Task: estimate the HSE06 result for Ga5MnLa3O14 (space group P321).
Answer: theoretical band gap 4.19 eV

Task: estimate the GAM result for Mo2WS2Se2Te2 (space group P3m1) (P3m1 ordering, 4% unlike pairs).
Answer: theoretical band gap 0.00 eV

Q: What does r2SCAN50 give for Cs4Au2BiSb (space group Amm2)?
A: The theoretical band gap is 3.49 eV.

Task: estimate the HSE06 result for Na2(NH3)3BC3N3 (space group Cmc2_1).
Answer: theoretical band gap 3.25 eV

Q: What does HSE06 give for PaCo2Cs2O6 (space group P2_1/m)?
A: The theoretical band gap is 2.42 eV.

Task: estimate the HSE06 result for Mo2P4O15 (space group P21).
Answer: theoretical band gap 3.30 eV

Task: estimate the HSE06 result for SnGe2O3 (space group P21/m).
Answer: theoretical band gap 1.21 eV

Task: estimate the r2SCAN0 result for jacobsite (Fe2MnO4) (structure from r2SCAN with a Hubbard U correction).
Answer: theoretical band gap 2.94 eV
In the lab, Fe2MnO4 (Fd-3m) shows an optical gap of 1.5 eV (nanostructure, 6 nm, diffuse reflectance).

Task: estimate the GW (G0W0 from PBEsol) result for TiC (space group P-6m2) (in the unit cell of MoC).
Answer: theoretical band gap 0.00 eV

Task: estimate the r2SCAN+U result for V3BaK2F12 (space group C2/m).
Answer: theoretical band gap 0.00 eV

Q: What does DD-r2SCANH give for ordered BeCdZn0.5Hg0.5S3 (space group Cm) (+2.25% [100]/[010] shear strain)?
A: The theoretical band gap is 2.80 eV.

Task: estimate the TM result for CuRh2Zr (space group P4/mmm).
Answer: theoretical band gap 0.00 eV

Q: What does HSE06 give for IrY6O12 (space group R-3)?
A: The theoretical band gap is 2.20 eV.

Q: What does HSE06 give for MnLi4SbO6 (space group C2)?
A: The theoretical band gap is 2.82 eV.

Q: What does HSE06 give for BiK5O5 (space group C2)?
A: The theoretical band gap is 2.48 eV.

Q: What does optB86b-vdW give for a sheet of AgBrCl (space group Cm) (thickness 1 layer)?
A: The theoretical band gap is 0.00 eV.

Q: What does r2SCANh give for LaLi3As2 (space group P-3m1)?
A: The theoretical band gap is 1.15 eV.

Task: estimate the HSE06 result for NaBaTaReO6 (space group P42/mmc).
Answer: theoretical band gap 2.43 eV

Task: estimate the PBEsol result for Al2CuCo (space group I4/mmm) (-2% strain applied along the [110] axis).
Answer: theoretical band gap 0.00 eV

Task: estimate the an optimally tuned hybrid with spin-orbit coupling result for Ag2CuAsS4 (space group I-4).
Answer: theoretical band gap 1.36 eV

Task: estimate the r2SCAN+D3(BJ)-ATM result for LuLaSe3 (space group Pnma).
Answer: theoretical band gap 2.19 eV

Q: What does HSEsol give for Ba2Pt2Zn (space group R-3m)?
A: The theoretical band gap is 0.00 eV.

Task: estimate the HSE06 result for ordered Sr0.5Ca0.5Y2O4 (space group Amm2) ((001) biaxial strain, ε = -1.2%).
Answer: theoretical band gap 4.59 eV

Q: What does DD-r2SCANH with spin-orbit coupling give for Zr2ON2 (space group C2/m)?
A: The theoretical band gap is 3.05 eV.

Task: estimate the HSE06 result for Li2Pb3Se4 (space group C2/m).
Answer: theoretical band gap 1.51 eV

Q: What does HSE06 give for Ni3K6Si46 (space group Pm-3) (NM calculation)?
A: The theoretical band gap is 0.00 eV.

Q: What does r2SCAN+U give for WTi2O6 (space group P-1)?
A: The theoretical band gap is 1.01 eV.

Q: What does r²SCAN give for Pd2Y2B2CN (space group P4mm)?
A: The theoretical band gap is 0.00 eV.

Task: estimate the r²SCAN result for Au2CaS2 (space group I4_1/amd).
Answer: theoretical band gap 1.72 eV

Task: estimate the r2SCAN+rVV10 result for AlSiTe3 (space group C2/m) (under biaxial strain of +1.5% in the (001) plane, other dimensions fixed).
Answer: theoretical band gap 1.37 eV

Q: What does TPSS give for rock-salt ZrN (+3% strain along the [111] axis, no transverse cell relaxation)?
A: The theoretical band gap is 0.00 eV.
Experiment gives unstrained ZrN (Fm-3m) a band gap of 0 eV (a metal, no gap).

Task: estimate the HSE06 result for PaK3O4 (space group Cmmm).
Answer: theoretical band gap 4.79 eV